Compound & Symmetry & Case & Functional & Result & expt. \\
\hline
black phosphorus (P) & Cmce & - & r²SCAN+rVV10 & C_v(50 K) 3.6 J/(mol K); C_v(100 K) 9.1 J/(mol K); C_v(200 K) 17.1 J/(mol K); C_v(298 K) 20.7 J/(mol K); C_v(600 K) 23.7 J/(mol K); C_v(1000 K) 24.5 J/(mol K) & heat capacity = 21.2 J/(mol K) (black, 298 K) \\
cubic MnRuPdAl & F-43m & - & DFT-r2SCAN & energy above the hull (EAH) 76 meV/atom; cohesion energy 4.88 eV/atom; electronic DOS g(E_F) 0.54 per eV per atom; unrenormalised electronic heat capacity coefficient 5.12 mJ/(mol K²); density 8.67 g cm⁻³ & - \\
orthorhombic manganese ditelluride (MnTe2) & Pnnm & - & DFT-r2SCAN & energy above the hull (EAH) 26 meV/atom; cohesion energy 2.97 eV/atom; electronic DOS g(E_F) 0.15 per eV per atom; unrenormalised electronic heat capacity coefficient 1.05 mJ/(mol K²); density 6.02 g cm⁻³; ΔH_f (incl. SOC) -0.372 eV/atom & MnTe2 (Pa-3): density = 6.15 g/cm³ (from lattice constant), formation enthalpy = -124.7 kJ/mol (powder, 298 K, EMF with liquid electrolyte) \\
tetragonal NiCuSn & I4mm & at p = 8 GPa & PBEsol+DMFT & Sommerfeld coefficient 2.916 mJ/(mol K²) & - \\
Cr2Fe3CoGa2C2 & Fmmm & - & PBEsol+DMFT & Sommerfeld coefficient 159.2 mJ/(mol K²) & - \\
orthorhombic WCo5 & Cmmm & ε_biax = +2.4% in the (001) plane, all other strains zero & PBEsol+DMFT & Sommerfeld coefficient 41.022 mJ/(mol K²) & - \\
tetragonal In2MoO6 & P42/mnm & - & DFT-r2SCAN & C_v(50 K) 27.0 J/(mol K); C_v(100 K) 72.9 J/(mol K); C_v(200 K) 139.5 J/(mol K); C_v(298 K) 173.7 J/(mol K); C_v(600 K) 208.8 J/(mol K); C_v(1000 K) 218.7 J/(mol K) & - \\
tetragonal ThMgSbN & P4/nmm & - & r²SCAN, harmonic & high-to-low edge ratio of the lowest-lying vibrational band gap at the r2SCAN level (1 if no gap opens) 1; vibrational zero-point energy at the r²SCAN level 41.0 meV/atom; S_vib(298 K, r2SCAN) 123.6 J/(mol K) & - \\
tetragonal YbRh2SiP & I4mm & - & DFT-r2SCAN & energy above the hull (EAH) 0.0 meV/atom; cohesion energy 5.36 eV/atom; electronic DOS g(E_F) 0.60 per eV per atom; unrenormalised electronic heat capacity coefficient 7.05 mJ/(mol K²); density 9.27 g cm⁻³; ΔH_f (incl. SOC) -1.175 eV/atom & - \\
monoclinic Y2MoCoSi2C & Cm & - & DFT-r2SCAN & energy above the hull (EAH) 52 meV/atom; cohesion energy 5.70 eV/atom; electronic DOS g(E_F) 0.62 per eV per atom; unrenormalised electronic heat capacity coefficient 10.15 mJ/(mol K²); density 5.75 g cm⁻³ & - \\
Cr3N2 & - & (0001) film, about 7 Å thick, with C for the outermost N & PBEsol+DMFT & Sommerfeld coefficient 20.125 mJ/(mol K²) & - \\
Y4Mg3Ir2 & P2/m & - & DFT-r2SCAN & energy above the hull (EAH) 42 meV/atom; cohesion energy 4.47 eV/atom; electronic DOS g(E_F) 0.71 per eV per atom; unrenormalised electronic heat capacity coefficient 15.12 mJ/(mol K²); density 5.99 g cm⁻³; ΔH_f (incl. SOC) -0.479 eV/atom & - \\